First-principles data

| Compound | Symmetry | Case | Functional | Volume [Å³ per atom] | experiment |
|---|---|---|---|---|---|
| In3Ga2N5 | R3m | - | GFN1-xTB (tight binding) | 15.4 | - |
| La₂NiCuSi₄ | Amm2, no. 38 | - | MACE-MPA-0 (machine-learned potential) | 18.5 | - |
| Ti₃Ge | Pm-3m, no. 221 | - | HSE06 hybrid DFT | 15.9 | - |
| Ga2HfS4 | P3m1 | - | r²SCAN+rVV10 | 22.1 | - |
| Pt₄CuAg₃Bi₈ | P-3m1, no. 164 | - | SOGGA | 23.0 | - |
| MgAl₂SiO₆ | C2/m, no. 12 | - | r2SCAN meta-GGA | 9.3 | - |
| La₆RhIrPt₂ | R3, no. 146 | - | r2SCAN meta-GGA | 31.1 | - |
| Ti₂TaSb | P4/mmm, no. 123 | - | MACE-MPA-0 (machine-learned potential) | 18.2 | - |
| TiPd3Pt4 | I4/mmm | - | r2SCAN meta-GGA | 15.1 | - |
| Sc3Ta2NbC6 | C2/m | - | r2SCAN meta-GGA | 11.7 | - |
| Cs2SnSb | Pmc21 | - | r²SCAN+rVV10 | 42.4 | - |
| IrN2 | P21/c | - | r2SCAN meta-GGA | 9.2 | - |
| Pd₅Ag₂Cu₂Sn₃ | Imm2, no. 44 | -2.4% strain applied along the [001] axis | PET-OMat-S (machine-learned potential) | 16.6 | - |
| ordered InP₀.₅As₀.₅ | R3m, no. 160 | (0001) plane strained biaxially by +1% | GFN1-xTB (tight binding) | 27.6 | - |
| Be₃P₂ | P-42₁m, no. 113 | - | r²SCAN+rVV10 | 12.7 | - |
| Mn3Rh3Si2B | P-62m | - | r2SCAN meta-GGA | 12.6 | - |
| Sr3VO4 | P2/c | - | PET-OMat-S (machine-learned potential) | 15.7 | - |
| ordered RuSi₀.₇₅Ge₀.₂₅ | R3, no. 146 | +2.4% strain applied along the [1-100] axis | HSE06 hybrid DFT | 13.3 | - |
| YCu3O3 | Pnna | - | HSE06 hybrid DFT | 13.7 | - |
| NaUSb₂S₆ | R3, no. 146 | - | r²SCAN+rVV10 | 26.1 | - |
| LaTa3O9 | C2/m | - | r2SCAN meta-GGA | 14.1 | LaTa3O9 (Pnma): volume 12.11 Å³/atom (diffraction) |
| ordered K₀.₅Na₀.₅BaBr₃ | R3, no. 146 | - | r²SCAN+SOC | 39.5 | - |
| Au₂BiTe | R-3m, no. 166 | - | r²SCAN+rVV10 | 24.4 | - |
| ZnInGeAs₃ | Cm, no. 8 | (001) plane strained biaxially by -1.5% | MACE-MPA-0 (machine-learned potential) | 25.2 | - |